Simulation summary

| Formula | Space group | Case | Functional | Remark | Result | observed |
|---|---|---|---|---|---|---|
| ML antimony telluride supported on niobium nitride (100) | - | - | r2SCAN+rVV10 | - | spacing 2.858 Å; work function of the contact 3.176 eV; change of vacuum level on adding the sheet 0.939 eV | - |
| monoclinic AlGa3N4(010) [wurtzite (11-20)]/orthorhombic barium titanate (010) | - | - | r2SCAN+rVV10 with HSE06 band edges | - | valence offset (film less substrate) 1.46 eV; conduction offset (film less substrate) 1.67 eV | - |
| BaMgPt2Si2 | P-3m1 | - | r²SCAN | - | permittivity at 633 nm (ε1) -2.2; permittivity at 633 nm (ε2) 7.9 | - |
| Tl3Sc2US6 | C2/m | - | r2SCAN shifted to the HSE06 gap | - | theoretical onset above band gap 0.15 eV; onset of direct absorption at 10 per μm 1.19 eV; direct absorption at 589 nm 4.9 per μm; efficiency of an ideal solar cell 0.5 μm thick by direct absorption 26.2 % | - |
| MgFeCrO4 | P4122 | - | r2SCAN+U and HSE06 | signs depend on the cell's orientation | piezoelectric strain coefficient (d14) -0.3 pC/N | - |
| WMoO4 | Cmmm | - | r2SCAN+U | - | elastic constant (C11) 489 GPa; elastic constant (C12) 26.8 GPa; elastic constant (C13) 199 GPa; elastic constant (C22) 427 GPa; elastic constant (C23) 147 GPa; elastic constant (C33) 493 GPa | - |
| La3Ga | P63/mmc | aluminum incorporated on the gallium sublattice, on 1 of 6 sublattice sites | r2SCAN+SOC | - | density of states within about 0.4 eV of the Fermi level 0.993 states/eV per atom | - |
| TbErGeBr2 | P3m1 | - | r2SCAN+rVV10 shifted to the HSE06 gap | 4f levels left out | theoretical onset above band gap 0.47 eV; onset of direct absorption at 10 per μm 0.95 eV; direct absorption at 589 nm 31 per μm; efficiency of an ideal solar cell 0.5 μm thick by direct absorption 7.8 % | - |
| Rb3PS4 | Pnma | at 300 K | r2SCAN+rVV10 | - | lattice thermal conductivity 0.40 W/(m K); isotopically pure lattice thermal conductivity 0.40 W/(m K); lattice thermal conductivity in 100 nm grains 0.37 W/(m K); lattice thermal diffusivity 0.31 mm²/s; isochoric heat capacity 1.29 MJ/(m³ K); heat capacity weighted anharmonic linewidth percent of frequency 5.7 | - |
| SrCu2O4 | I41/a | (101) surface, terminated by half a plane of Cu over Sr, from the bulk band edges | HSE | - | surface ionization energy 5.53 eV | - |
| BaAg2SiTe2Se2 | C2 | - | HSE06 + spin-orbit coupling | - | undoped Seebeck coefficient (best conducting, 600 K) 263 μV/K; undoped Seebeck coefficient (best conducting, 900 K) 184 μV/K; undoped Seebeck coefficient (second, 600 K) -213 μV/K; undoped Seebeck coefficient (second, 900 K) -147 μV/K; undoped Seebeck coefficient (third, 600 K) 117 μV/K; undoped Seebeck coefficient (third, 900 K) 95 μV/K | - |
| PuSF | P4/nmm | - | r²SCAN | - | electrons per atom (filled shells, F 2p) 5.5; band centre from the Fermi level (filled shells, F 2p) -7.09 eV | - |
| Na5CrBr8 | Cmmm | - | r2SCAN+U+rVV10 | - | hole mass (along a) 2.4 m_e; hole mass (along b) 12 m_e; hole mass (along c) 14 m_e | - |
| TlCd(NO2)3 | R3 | - | r²SCAN | - | electronic permittivity 3.29; ionic permittivity 7.41; refractive index 1.81; birefringence 0.004; reflectance below the gap 0.084; electronic polarisability 15.8 Å³ per formula unit | - |
| Ba2Ce3Se8 | C2/m | - | r2SCAN+rVV10 | - | energy above hull 114 meV/atom; cohesive energy 4.96 eV/atom; density 4.87 g/cm³ | - |
| HfZnAl2 | P4/mmm | (101) surface | r²SCAN | - | work function 4.06 eV | - |
| Ba2Ge | Pnma | interstitial germanium | r2SCAN with HSE06 band edges | further charges may be stable | unpaired electrons (charge +1) 1; unpaired electrons (charge -1) 1 | - |
| Ag4InSn2Sb | Pmm2 | - | HSE | doubtful: it relaxed to a cell whose proportions differ from the given one's by over 8% | formation energy 0.07 eV/atom | - |
| CdHgC2N4 | R-3m | 1 + 1 superlattice | GGA-PBEsol | - | volume 13.4 Å³/atom | - |
| BiNiSe | P213 | - | r²SCAN | - | volume 20.1 Å³/atom | - |
| KEr(NH2)4 | C2/c | - | r²SCAN | - | electrons per atom (filled shells, H 1s) 0.4; band centre from the valence band top (filled shells, H 1s) -5.56 eV | - |
| Ni6SnSb | P4/mmm | - | r²SCAN | - | shear modulus 84.8 GPa; Young's modulus 221 GPa; Poisson ratio 0.30; density 9.81 g/cm³; hydrostatic bulk modulus 188 GPa; universal anisotropy index 0.12 | - |
| WN2 (tungsten dinitride) | Cm | - | r²SCAN | - | volume 11.8 Å³/atom | WN2 (R-3m): volume = 13.18 Å³/atom (diffraction) |
| CaMg5P4 | P-3m1 | calculated at 600 K | r²SCAN | - | frequency below which heat is carried (50%) 88 cm-1; frequency below which heat is carried (90%) 266 cm-1 | - |